Mg₃CdTe₄ (P4̄m2)
functional: DFT (r2SCAN)
mean static permittivity: 7.9
mean polar phonon: 29 meV
mean phonon: 18 meV

C15 ScIr₂
functional: PET-OMat (a learned potential that was trained on PBE), at its own relaxed structure and not DFT's
energy of formation: -0.75 eV/atom
observed: formation enthalpy -199 kJ/mol (by direct synthesis calorimetry)

CsLiVCl₆ (P312)
functional: r²SCAN+U+rVV10 shifted to the HSE06 gap
refractive index at 589 nm (across c): 1.92
refractive index at 589 nm (along c): 1.89

amorphous Hf2Si2O5N2, Ga on Si's site, mean over sites
functional: hybrid DFT (HSE06)
remark: this method failed its lab check in oxides; a learned potential made the glass; the carrier often lies away from the defect
transition level above valence band (0/-1): 0.93 eV
transition level below conduction band (0/-1): 3.45 eV
transition level above valence band (-1/-2): 4.10 eV
transition level below conduction band (-1/-2): 0.29 eV
transition level above valence band (-2/-3): 3.73 eV
transition level below conduction band (-2/-3): 0.66 eV

Cs₄TeO₅ (I4)
functional: DFT (r2SCAN)
calculated band gap: 2.44 eV

PbSn₄O₉ (C2)
functional: DFT (r2SCAN)
volume: 15.7 Å³/atom

Ba₂P₇Cl (P2₁/m)
functional: r²SCAN+rVV10
mean on site force constant (Ba): 59 N/m
mean on site force constant (P): 186 N/m
mean on site force constant (Cl): 30 N/m

Y₂PdAu₃Al₄ (P4̄m2)
functional: DFT (r2SCAN)
plasma frequency: 5.06 eV
rms Fermi velocity: 6.51 ×10⁵ m/s
resistivity times mean free path: 12.9 ×10⁻¹⁶ Ω m²
lowest plasma frequency: 3.73 eV
highest plasma frequency: 5.61 eV
resistivity times mean free path along best axis: 10.5 ×10⁻¹⁶ Ω m²

CrMnCoGa (F-43m)
functional: DFT (r2SCAN)
remark: metallic, and in good metals electrons carry most of the heat
bulk over shear modulus: 1.69
longitudinal sound speed: 5.41 km/s
transverse sound speed: 3.11 km/s
mean sound speed: 3.45 km/s
Debye temperature: 439 K
minimum lattice thermal conductivity: 1.2 W/(m K)

GdIBr₂ (C2/m)
functional: rev-vdW-DF2
energy of formation: -1.74 eV/atom

Sc₂RhPd (P4/mmm)
functional: DFT (r2SCAN)
field gradient Vzz (Pd): 0.26 ×10²¹ V/m²
field gradient's asymmetry (Pd): 0.00
quadrupole coupling size (Pd): 4.16 MHz
highest NQR line (Pd): 1.25 MHz

KTaV₂O₈ (Pnma)
functional: DFT (r2SCAN)
nearest neighbours (V–O): 1.60 Å
nearest neighbours (Ta–O): 1.96 Å
nearest neighbours (K–O): 2.66 Å

SrAuIn (P6̄2m)
functional: DFT (r2SCAN)
nearest neighbours (Au–In): 2.91 Å
nearest neighbours (Sr–Au): 3.24 Å

IrPd₈Au₃Sb₁₂ (P3̄1m), (21̄1̄2) face
functional: DFT (r2SCAN)
surface energy: 0.61 J/m2

chalcopyrite AgGaTe₂, Ga_Te
functional: r²SCAN+rVV10 with HSE06 band edges
remark: further charges may be stable
transition level above valence band (0/-1): 0.49 eV
transition level below conduction band (0/-1): 0.75 eV

LaPd₂Sn₂ (C2/m)
functional: DFT (r2SCAN)
volume: 23.1 Å³/atom

Ca₃Ge₀.₉₀₅Sn₀.₀₉₅O (Pm3̄m), random solid solution
functional: hybrid DFT (HSE06)
calculated gap bowing: -0.38 eV

C20H15Br2NO (P-1)
functional: r²SCAN+rVV10
mean electron mass: 5.90 m_e

Li₆Tl₃In (P2₁/m)
functional: DFT (r2SCAN)
permittivity at 633 nm (ε1): -25
permittivity at 633 nm (ε2): 18

rock-salt SnTe (Fm-3m)
functional: r²SCAN+rVV10
plasmonic quality −ε1/ε2 at 633 nm: 0.76
sunlight absorbed by an opaque piece: 30 %
daylight through a 10 nm film: 12 %
mean interband ε2 from 800 to 2500 nm: 46

KTlAgCl₃ (P2₁/m)
functional: r²SCAN+rVV10
electron density of states mass: 1.8 m_e
effective density of conduction states at 300 K: 5.9e+19 per cm³
distance to the next conduction band: 1.25 eV
hole mass: 4.1 m_e
hole density of states mass: 8.4 m_e
effective density of valence states at 300 K: 6.2e+20 per cm³

Ru₂PtNiAl₄ (P4mm), (110) face, 4.3 Å film
functional: DFT (r2SCAN)
density of states within about 0.2 eV of the Fermi level: 0.685 states/eV per atom

Cs2TeI2Cl4 (I4/mmm)
functional: r²SCAN+rVV10
energy above hull: 18 meV/atom
cohesive energy: 2.73 eV/atom
density: 4.07 g/cm³
formation energy with spin-orbit coupling: -1.369 eV/atom

C₁₂H₁₄Cl₂ (P2₁/c)
functional: r²SCAN+rVV10
elastic constant (C11): 19.4 GPa
elastic constant (C12): 3.7 GPa
elastic constant (C13): 8.0 GPa
elastic constant (C22): 27.6 GPa
elastic constant (C23): 13.4 GPa
elastic constant (C33): 21.2 GPa